First-principles data

formula, space group, system, theory, remark, result
Cu4AuZn4, I4/mmm, -, r²SCAN, -, colour CIELAB (L*) 83; colour CIELAB (a*) 11; colour CIELAB (b*) 2; colour CIELAB (C*) 11
Y3Zn3Ge2, Cmcm, -, r²SCAN, -, reflectance (450 nm) 40 %; reflectance (550 nm) 49 %; reflectance (633 nm) 48 %; reflectance (650 nm) 47 %
Ni2IrO5, P21/c, -, r²SCAN+U, the magnetic order is undecided, magnetic moment 0.00 μB/atom
KGd2CuSe4, Cmcm, evaluated at temperature T = 300 K, r²SCAN+rVV10, -, frequency below which heat is carried (50%) 37 cm-1; frequency below which heat is carried (90%) 93 cm-1
MgV2S4O2, Cm, -, r²SCAN, -, density 2.705 g/cm³; mean distance to the nearest neighbour 1.956 Å; lattice constant a 12.38 Å; lattice constant b 3.334 Å; lattice constant c 8.570 Å; β of the conventional cell 96.06 °
MgCd2Zn3Te6, Pmm2, -, r²SCAN, -, lattice constant a 4.452 Å; lattice constant b 4.455 Å; lattice constant c 19.10 Å
Ca2Sc2Ge2O, I4/mmm, -, r²SCAN, -, elastic constant (C11) 165 GPa; elastic constant (C12) 52.2 GPa; elastic constant (C13) 30.7 GPa; elastic constant (C33) 120 GPa; elastic constant (C44) 45.3 GPa; elastic constant (C66) 78.9 GPa
Ba2Au6GaAl, C2/m, -, r²SCAN, -, quadrupole coupling size (Ga) 21.2 MHz; highest NQR line (Ga) 12.2 MHz; field gradient Vzz (Al) 2.08 ×10²¹ V/m²; field gradient's asymmetry (Al) 0.88; quadrupole coupling size (Al) 7.37 MHz; highest NQR line (Al) 1.99 MHz
h-BN, P63/mmc, Mg on B's site next to a vacancy of B, PBE0, Mg_B–v_B(+1) can rearrange into a lower defect; Mg_B–v_B(0) can rearrange into a lower defect; Mg_B–v_B(0) has rearranged away from the named sites; Mg_B–v_B can rearrange into a lower defect, transition level above valence band (+1/0) 1.25 eV
Na3Cd2SbO6, C2/m, -, r²SCAN, -, highest phonon frequency 599 cm-1; highest longitudinal phonon frequency at gamma 598 cm-1; mean phonon frequency 295 cm-1; Debye temperature of the mean phonon frequency 565 K; widest phonon gap 10 cm-1; zero point energy 54.8 meV/atom
ZrTi2Ni2Pd2As4, Pm, -, r²SCAN, -, formation energy -0.78 eV/atom
alpha-Al2O3, R-3c, (Mg(Al) + v(Al)) complex, PBE0, Mg_Al–v_Al can rearrange into a lower defect, transition level above valence band (-1/-2) 2.21 eV; transition level above valence band (-2/-3) 2.24 eV
Ca2Ta(PO4)3, Fddd, ion: Mn2+, "a hybrid's calculation of manganese's light (HSE06 ΔSCF on r²SCAN+U's structure, scaled to measurement)", -, energy of Mn²⁺'s emission 2.23 eV
Y2CS, R-3m, "Si(C), substituted fraction x = 1/7", LDA, -, computed gap between filled and empty levels 0.000 eV
ordered Zr0.75Ti0.25Sb, R3, -, r²SCAN, -, "electrons per atom (filled shells, Sb 5p) 3.5; band centre from the Fermi level (filled shells, Sb 5p) -3.30 eV"
Rh2Pd3Pt3, Immm, -, r²SCAN, -, field gradient Vzz (Rh) -1.99 ×10²¹ V/m²; field gradient's asymmetry (Rh) 0.29
ordered Hf0.875Zr0.125O2, P1, Hf(i), r²SCAN with HSE06 band edges, -, emission width at 300 K (hole capture at charge +3) 0.70 eV
La3CuGeSe7, P63, "F on Se's site, site 6c at 0.1 0.58 0.26", HSE06, -, transition level above valence band (+1/-1) 1.21 eV; transition level below conduction band (+1/-1) 0.94 eV
ordered Hf0.5Zr0.5O2, P21, "N(O), 2a (0.43, 0.14, 0.37)", r²SCAN with HSE06 band edges, further charges may be stable, zero phonon line (electron capture at charge 0) 3.52 eV; relaxation energy (electron capture at charge 0) 1.06 eV; mean phonon energy (electron capture at charge 0) 54 meV; lower bound on the Huang Rhys factor (electron capture at charge 0) 19.6; emission peak if radiative (electron capture at charge 0) 2.46 eV
PaUO4, I41/amd, -, r²SCAN+U, -, mean Bader basin volume (Pa) 15.6 Å³; mean Bader basin volume (U) 17.1 Å³; mean Bader basin volume (O) 12.4 Å³
AlSiO3, P-31m, -, SCAN, doubtful: it includes the strain energy of another functional's geometry, formation energy -3.03 eV/atom
GaAlB2P4, Amm2, -3% biaxial strain parallel to (001), r²SCAN, -, lowest optical phonon at the zone centre (negative if imaginary) 106.2 cm⁻¹
Cs2Tl2MnCl6, C2/m, -, r²SCAN+U+rVV10, -, field gradient Vzz (Mn) -0.35 ×10²¹ V/m²; field gradient's asymmetry (Mn) 0.35; quadrupole coupling size (Mn) 2.76 MHz; highest NQR line (Mn) 0.808 MHz
Pd2PTe3, P-3m1, -, MACE-MPA-0 (machine-learned potential), -, lowest optical phonon at the zone centre (negative if imaginary) 44.91 cm⁻¹
Ca2Pd5Au5, Pmmm, -, r²SCAN, -, mean Bader charge (Ca) 1.52 e; mean Bader charge (Pd) -0.20 e; mean Bader charge (Au) -0.41 e
YN(100) [Fm-3m]/Bi2Se3(0001) [R-3m] stack, -, -, r²SCAN+rVV10, -, work of separation 0.58 J/m²; shortest distance across 3.06 Å; interface dipole -0.98 eV
ordered AgBr0.5I0.5, -, "two-dimensional (2D) nanosheet, bilayer, parallel stacking, I above a hollow site", LDA, doubtful, electron affinity 5.16 eV
Ta2Co2Ag, P4/mbm, -, HSE06, -, lowest optical phonon at the zone centre (negative if imaginary) 71.97 cm⁻¹
SrLa2HfO6, R3, n-type carriers, r²SCAN + SOC, -, highest power factor over relaxation time (300 K) 3.2 ×10¹⁰ W/(m K² s); highest power factor over relaxation time (600 K) 8.5 ×10¹⁰ W/(m K² s); highest power factor over relaxation time (900 K) 14 ×10¹⁰ W/(m K² s)
EuC2O2N2, R3c, -, r²SCAN, -, site moments (Eu) 6.71 μB
CuZnAl, Pnma, -, r²SCAN, -, volume 14.9 Å³/atom
NaCaLuZn3O6, P212121, -, HSE06, -, computed least direct gap 3.53 eV